Q: What does HSE06 hybrid DFT give for Zn2K3HF6 (space group #139)?
A: The computed Eg (direct) is 6.45 eV and the computed energy gap including spin-orbit interaction is 5.12 eV.

Q: What does HSE06 hybrid DFT give for InSbSe (space group #12)?
A: The computed Eg (direct) is 0.54 eV.

Q: What does HSE06 hybrid DFT give for wadeite-type HfRb2Si3O9?
A: The computed Eg (direct) is 6.88 eV.

Q: What does r2SCAN meta-GGA give for Cu3Nd3Sb4 (space group #220) (remark: 4f levels left out)?
A: The computed Eg (direct) is 0.39 eV, the computed energy gap including spin-orbit interaction is 0.23 eV and the computed minimum direct band gap with spin-orbit coupling is 0.32 eV.

Task: estimate the HSE06 hybrid DFT result for SnLi4Te4 (space group #41).
Answer: computed Eg (direct) 1.98 eV, D_calc 4.01 g/cm3 and decomposition energy ΔEd (compound minus competing phases) 10 meV per atom

Task: estimate the r2SCAN meta-GGA result for AcLaN2 (space group #166).
Answer: computed Eg (direct) 0.11 eV and computed energy gap including spin-orbit interaction 0.00 eV

Q: What does PBE0 give for V3GaO8 (space group #8)?
A: The computed Eg (direct) is 3.02 eV, the D_calc is 4.28 g/cm3 and the decomposition energy ΔEd (compound minus competing phases) is 30 meV per atom.

Task: estimate the HSE06 hybrid DFT result for AlGaIn2SiTe4 (space group #1).
Answer: computed Eg (direct) 1.92 eV

Q: What does r2SCAN+U give for FeZnBiLaO6 (space group #7)?
A: The computed Eg (direct) is 0.57 eV and the computed energy gap including spin-orbit interaction is 0.43 eV.

Q: What does HSE06 hybrid DFT give for ordered CdTe0.25S0.75 (space group #160)?
A: The computed Eg (direct) is 0.67 eV.

Q: What does HSE06 hybrid DFT give for Ta4Cu2O11 (space group #15)?
A: The computed Eg (direct) is 2.77 eV and the computed energy gap including spin-orbit interaction is 2.47 eV.

Task: estimate the HSE06 hybrid DFT result for Ga4Rb4Ge19 (space group #218).
Answer: computed Eg (direct) 1.22 eV

Q: What does r2SCAN+rVV10 give for PuCeH2Cl4 (space group #187)?
A: The computed Eg (direct) is 0.43 eV and the computed energy gap including spin-orbit interaction is 0.46 eV.

Q: What does HSE06 hybrid DFT give for LiCm(CO3)2 (space group #15)?
A: The computed Eg (direct) is 6.70 eV and the computed energy gap including spin-orbit interaction is 5.88 eV.

Task: estimate the HSE06 hybrid DFT result for elpasolite GaKRb2F6 (space group #225).
Answer: computed Eg (direct) 8.46 eV and computed energy gap including spin-orbit interaction 8.45 eV

Task: estimate the r2SCAN+rVV10 result for SbSiSe (space group #2).
Answer: computed Eg (direct) 1.22 eV

Q: What does HSE06 hybrid DFT give for ordered Cd0.2Zn0.8Te (space group #82)?
A: The computed Eg (direct) is 2.13 eV and the computed energy gap including spin-orbit interaction is 1.82 eV.

Task: estimate the HSE06 hybrid DFT result for BaGa12O19 (space group P63mc).
Answer: computed Eg (direct) 4.11 eV and computed energy gap including spin-orbit interaction 4.09 eV

In the lab, In2Ba2O5 (Ima2) shows an optical gap of 2.94 eV (at an unstated temperature, by diffuse reflectance spectroscopy, on a polycrystal).
Q: What does HSE06 hybrid DFT give for In2Ba2O5 (space group #25)?
A: The computed Eg (direct) is 2.33 eV and the computed energy gap including spin-orbit interaction is 1.53 eV.

Task: estimate the r2SCAN meta-GGA result for Cd3Na2O4 (space group #12).
Answer: computed Eg (direct) 0.46 eV

Experimentally, AgGaO2 (β, cristobalite structure, Pna21) has a band gap of 2.18 eV.
Q: What does BEEF-vdW give for alpha-AgGaO2 (space group R-3m)?
A: The computed Eg (direct) is 1.61 eV.

As measured, GaLiO2 (Pna21) has an optical gap of 5.6 eV (at an unstated temperature, on a sample made by ion exchange) and a band gap of 5.2 eV.
Task: estimate the HSE06 hybrid DFT result for beta-GaLiO2.
Answer: computed Eg (direct) 5.09 eV and computed energy gap including spin-orbit interaction 5.09 eV

Q: What does HSE06 hybrid DFT give for InAu2AsSe4 (space group #1)?
A: The computed Eg (direct) is 1.52 eV, the computed energy gap including spin-orbit interaction is 1.24 eV and the computed minimum direct band gap with spin-orbit coupling is 1.48 eV.

Task: estimate the HSE06 hybrid DFT result for AgBeAlTe3 (space group Cc).
Answer: computed Eg (direct) 2.77 eV

Q: What does HSE06+D3 give for SrSHI (space group #186)?
A: The computed Eg (direct) is 4.81 eV, the D_calc is 3.65 g/cm3 and the decomposition energy ΔEd (compound minus competing phases) is 3 meV per atom.

Q: What does HSE06 hybrid DFT give for SrO2 (space group #136)?
A: The computed Eg (direct) is 5.80 eV and the computed energy gap including spin-orbit interaction is 5.26 eV.

Task: estimate the r2SCAN+rVV10 result for AuTl2SbBr6 (space group #1).
Answer: computed Eg (direct) 2.28 eV and computed energy gap including spin-orbit interaction 2.11 eV

Measurements on Fe2O3 (corundum, R-3c) find a smallest direct gap of 2.58 eV (photoelectrochemical spectral response). Measurements on Fe2O3 (hexagonal, R-3c) find a density of 5.25 g/cm³ (298 K).
Q: What does HSE06 hybrid DFT give for post-perovskite Fe2O3 (space group #63)?
A: The computed Eg (direct) is 2.70 eV, the D_calc is 5.59 g/cm3 and the decomposition energy ΔEd (compound minus competing phases) is 190 meV per atom.

In the lab, SnTl4S4 (P21/c) shows a band gap of 2.0 eV and a band gap of 1.31 eV.
Q: What does HSE06 hybrid DFT give for SnTl4S4 (space group #14)?
A: The computed Eg (direct) is 2.24 eV, the computed energy gap including spin-orbit interaction is 1.98 eV and the computed minimum direct band gap with spin-orbit coupling is 2.09 eV.

In the lab, GaS (P63/mmc) shows a smallest direct gap of 2.92 eV (modulated reflectance at room temperature) and a band gap of 2.5 eV.
Q: What does GW (G0W0 from r2SCAN) give for beta-GaS (space group P63/mmc)?
A: The computed Eg (direct) is 3.13 eV, the Z(VBM) is 0.78, the CBM quasiparticle weight Z is 0.80, the computed energy gap including spin-orbit interaction is 2.76 eV and the computed minimum direct band gap with spin-orbit coupling is 3.13 eV.

Task: estimate the r2SCAN+rVV10 result for MnAgNaTe2 (space group #156).
Answer: computed Eg (direct) 1.33 eV

Task: estimate the HSE06 hybrid DFT result for KBa4Sb3O (space group I4/mcm).
Answer: computed Eg (direct) 1.70 eV, computed energy gap including spin-orbit interaction 1.59 eV and computed minimum direct band gap with spin-orbit coupling 1.66 eV